hcp Li by LDA => theoretical band gap 0.00 eV; vs experiment: Li (phase not stated): band gap 0 eV (a metal, no gap)
NiAs-type BaO by HSE06 => theoretical band gap 3.65 eV; vs experiment: BaO (Fm-3m): band gap 4.2 eV (single crystal)
ZrSe2S in P2_1/m by HSE06+D3 => theoretical band gap 1.00 eV
perovskite CaMnO3 in Pnma by HSE06 => theoretical band gap 2.59 eV; vs experiment: optical gap 1.55 eV (at room temperature, from the onset of optical conductivity)
Sn3Si5 in Pmm2 by RPBE => theoretical band gap 0.00 eV
K2AgSbBr6 in Fm-3m by HSE06 => theoretical band gap 1.43 eV
GaSb, +2% biaxial (001) strain at constant perpendicular cell length by PBEsol => theoretical band gap 0.00 eV; vs experiment: unstrained GaSb (zincblende, F-43m): band gap 0.81 eV (4 K)
SnGeSSe in R3m, (0001) plane strained biaxially by +3% by HSE06 => theoretical band gap 0.35 eV
Cs2LiInBi2 in Ibam by r²SCAN+rVV10 => theoretical band gap 0.57 eV
CdZn3SSe3 in R3m by PBE0@PBE => theoretical band gap 2.82 eV
BaHg2Tl2 in I4/mmm by r2SCAN => theoretical band gap 0.00 eV
rock-salt NaCl in Fm-3m by HSE06 => theoretical band gap 6.61 eV; vs experiment: band gap 8.8 eV (single crystal, approximate, from Wannier-Mott exciton series limit)
ZrTiO4 in I-4m2 by PBEsol => theoretical band gap 2.23 eV; vs experiment: ZrTiO4 (alloy, Pbcn): band gap 3.65 eV (diffuse reflectance at room temperature)
half-Heusler TiNiSn by PBE0 => theoretical band gap 1.40 eV
MgZnSSe in P3m1, 1.5 GPa by HSE06@PBE => theoretical band gap 2.81 eV
SrCrO4 in I4_1/amd by HSE06 => theoretical band gap 3.85 eV; vs experiment: SrCrO4 (P21/c): band gap 2.44 eV (powder, UV-visible diffuse reflectance)
rhombohedral BaTiO3 in R3m by GW (G0W0@LDA) => theoretical band gap 3.85 eV; vs experiment: BaTiO3 (P4mm): band gap 3.3 eV
LiCa4B3N6 in Im-3m by DD-r²SCANH => theoretical band gap 4.31 eV
ZnSe2S in Ama2 by HSE06 => theoretical band gap 1.85 eV
AgAlSiS4 in I-4 by HSE06 => theoretical band gap 3.65 eV
LaCo2Ge2 in I4/mmm by PBEsol => theoretical band gap 0.00 eV
Mg3Al5 in Amm2 by PBEsol => theoretical band gap 0.00 eV
MoSeS in R3m by r²SCAN+rVV10 => theoretical band gap 1.01 eV; vs experiment: MoSeS (P3m1): band gap 1.96 eV (film, 1 layer, 13 K, scanning tunnelling spectroscopy)
CaO, uniaxial [111] strain of -0.8% by PBE0@PBE => theoretical band gap 6.34 eV; vs experiment: unstrained CaO (NaCl type, Fm-3m): band gap 7.0 eV (approximate value)